At the LDA level, GeSi7 [Pm, monoclinic] (+4.5% shear strain between [010] and [100]) (remark: doubtful: the gap is so narrow that the bands may be crossed or inverted) shows a computed min. direct gap of 0.195 eV.
According to PBE0@PBE, BPS4 [I-4, tetragonal] has a computed min. direct gap of 3.981 eV. Experimentally, BPS4 (alloy, Ibam) has a band gap of 3.3 eV (UV-vis-NIR spectroscopy).
At the HSE06@PBE level, WMoSSe3 [Cm, monoclinic] shows a computed min. direct gap of 1.786 eV.
At the GGA-PBEsol level, Sn2SiGeO8 [Pmmm, orthorhombic] (-0.5% biaxial strain in the (001) plane) shows a computed min. direct gap of 1.156 eV.